HSE06 predicts that O3 Os1 Rb2 (space group P6₃/m) has a computed band gap of 3.23 eV.
revPBE0 gives Hg2 Mg1 Se2 Te1 (space group I4̄m2) a computed band gap of 1.26 eV.
Experiment gives Cd0.25Zn0.75S (alloy, P63mc) a band gap of 3.2 eV (film, optical absorption). HSE06+D3 predicts that ordered Cd₀.₂₅Zn₀.₇₅S (space group P4̄3m) has a computed band gap of 3.04 eV.
HSE06 predicts that barium aluminum niobate (space group P4/mmm) has a computed band gap of 1.77 eV.
r²SCAN predicts that Au1 Nb2 Zr2 (space group I4/mmm) has a computed band gap of 0.00 eV.
HSE06 gives Li31Zr16N31 (space group Cm) a computed band gap of 1.45 eV.
HSE06 predicts that Ca3CoRhO6 (space group R-3c) has a computed band gap of 1.27 eV.
HSE06 gives Ti3Hf3C4 (space group P3m1) (on the lattice of Ti3V3C4) a computed band gap of 0.00 eV.
HSE06 predicts that BaAg2S2 (space group P-3m1) has a computed band gap of 1.97 eV.
HSE06 gives KHCl2 (space group I4/mcm) (on the lattice of KHBr2) a computed band gap of 6.39 eV.
HSE06 predicts that Co1 Fe2 N1 Pd1 (space group P4/mmm) has a computed band gap of 0.00 eV.
r²SCAN predicts that calcium hexafluorotitanate (space group Fm3̄m) has a computed band gap of 5.39 eV.